formula; symmetry; system; lab value; theory; remark; result
Cu2MgO4; I41/a; C on O's site, in equilibrium with the phases into which the crystal would decompose; -; r²SCAN with HSE06 band edges; further charges may be stable; "formation energy with Fermi level at valence band top (charge +3) 4.23 eV; formation energy with Fermi level at valence band top (charge +2) 5.41 eV; formation energy with Fermi level at valence band top (charge +1) 6.53 eV"
HfFeIrAl; F-43m; -; -; r2SCAN; -; "mean phonon frequency (Hf) 158 cm-1; mean phonon frequency (Fe) 226 cm-1; mean phonon frequency (Ir) 146 cm-1; mean phonon frequency (Al) 300 cm-1"
Ba-Ir-Sn compound Ba₃Ir₄Sn₄; I-43m; -; -; r2SCAN; metallic, and in good metals electrons carry most of the heat; "electronic thermal conductivity by Wiedemann Franz at 300 K 9.2 W/(m K); bulk over shear modulus 2.21; longitudinal sound speed 3.90 km/s; transverse sound speed 2.07 km/s; mean sound speed 2.31 km/s; Debye temperature 234 K; minimum lattice thermal conductivity 0.52 W/(m K)"
CaSb₂H₂F₁₄; P2₁/c; -; volume 14.18 Å³/atom (diffraction); r2SCAN; -; volume 14 Å³/atom
Al₂Si₇C₇N₂; Pmn2₁; -; -; DD-r²SCANH; -; calculated band gap 2.7 eV
Ti₆Al₂C (titanium aluminum carbide); Fm-3m; -; -; SevenNet-0 (machine-learned potential); -; "shear modulus (Hill average) 24.55 GPa; Young's modulus (Hill average) 69.10 GPa; elastic constant C11 139.6 GPa; elastic constant C12 116.9 GPa; elastic constant C44 40.92 GPa; Poisson's ratio (Hill average) 0.407"
KSbB₂O₆; Cc; n-type conduction; -; r²SCAN + SOC; -; "highest power factor over relaxation time (300 K) 3.3 ×10¹⁰ W/(m K² s); highest power factor over relaxation time (600 K) 9.1 ×10¹⁰ W/(m K² s); highest power factor over relaxation time (900 K) 16 ×10¹⁰ W/(m K² s)"
WAs2; C2/m; -; -; LDA; -; density of states within about 0.4 eV of the Fermi level 0.409 states/eV per atom
non-crystalline O₀.₅₇₁₄Al₀.₂₈₅₇Mg₀.₁₄₂₉; -; Al-site B (BAl), arithmetic mean over sites; -; HSE06; "this method missed its lab check; a learned potential made the glass; only 2 of 6 sites gave a value"; "vertical level above valence band (charge +1 to 0) 2.51 eV; vertical level below conduction band (charge +1 to 0) 2.70 eV"
WB2; Pmmn; -; -; r2SCAN; -; "permittivity at 633 nm (ε1) 8.3; permittivity at 633 nm (ε2) 20"
Re-Ru-Al compound ReRuAl; P4mm; (103) face; -; PBEsol; -; surface energy 2.7 J/m2
Ni6GeSe2; I4mm; -; -; r2SCAN; -; "states at the Fermi level per eV per atom of its element (Ni 3d) 0.49; states at the Fermi level per eV per atom of its element (Ge 4s) 0.011; states at the Fermi level per eV per atom of its element (Ge 4p) 0.18; states at the Fermi level per eV per atom of its element (Se 4p) 0.32"